Simulation summary

LaMn2Ge2N [Cmmm] by DFT (r2SCAN) -> average volume per atom 16 Å3/atom
SrHfGeO5 [C2/c] by DFT (r2SCAN) -> average volume per atom 14 Å3/atom
Zr4AuAs [P4/mcc] by DFT (r2SCAN) -> average volume per atom 20 Å3/atom
Ho2Cu2Sn [Cmmm] by DFT (r2SCAN) -> average volume per atom 21 Å3/atom
ZrTi2B6 [P6/mmm] by DFT (r2SCAN) -> average volume per atom 9 Å3/atom
BaCoSi3O9 [P-6c2] by DFT (r2SCAN) -> average volume per atom 13 Å3/atom
C4H10Cl2GaN [P21/c] by r²SCAN+rVV10 -> average volume per atom 11 Å3/atom
Sr4Ti3TaO12 [Im-3m] by r²SCAN+U -> average volume per atom 12 Å3/atom
AuCu [Pm-3m], ε_biax = -2.4% in the (001) plane by SG4 -> average volume per atom 14 Å3/atom [observed: unstrained AuCu (P4/mmm): volume = 14.39 Å³/atom (diffraction)]
GaPSe3Te [P1] by PET-MAD-S 1.6 (machine-learned potential) -> average volume per atom 29 Å3/atom
Ce3N2Te2 [C2/m] by DFT (r2SCAN) -> average volume per atom 25 Å3/atom
ZrAu2 [I4/mmm] by hybrid DFT (HSE06) -> average volume per atom 19 Å3/atom
AgAl [Pm-3m] by DFT-LDA -> average volume per atom 16 Å3/atom [observed: AgAl (R-3m): volume = 17.18 Å³/atom (diffraction)]
Li2MgVO4 [P2/m] by r²SCAN+U -> average volume per atom 9 Å3/atom
AgAl5 [C2/m] by EAM (force field) -> average volume per atom 17 Å3/atom
double perovskite NaLa2TaO6, ε_biax = +2.4% in the (100) plane by DFT (r2SCAN) -> average volume per atom 14 Å3/atom
N-niobium pentoxide by r²SCANh -> average volume per atom 14 Å3/atom [observed: Nb2O5 (C2/c): volume = 11.91 Å³/atom (diffraction)]
dicalcium magnesium disilicate [P-421m] by DFT (PBE) -> average volume per atom 13 Å3/atom [observed: volume = 12.82 Å³/atom (348 K, diffraction)]
tantalum hemicarbide [P-31m] by HISS -> average volume per atom 14 Å3/atom [observed: Ta2C (P-3m1): volume = 13.77 Å³/atom (293 K, diffraction)]
Mn2Fe2Co3 [R3m] by DFT (PBEsol) -> average volume per atom 10 Å3/atom
Al6Te2Se3S [P3m1], -1% biaxial strain in the (0001) plane by r²SCAN+D3(BJ) -> average volume per atom 26 Å3/atom
BaY2MgAl2Hf2O12 [I-42d] by HSEsol -> average volume per atom 13 Å3/atom
NaInSe2 [P-3m1] by BEEF-vdW -> average volume per atom 25 Å3/atom [observed: NaInSe2 (R-3m): volume = 23.79 Å³/atom (diffraction)]
SrCu5 [F-43m] by PBEsol+D3(BJ) -> average volume per atom 14 Å3/atom [observed: SrCu5 (P6/mmm): volume = 16.21 Å³/atom (diffraction)]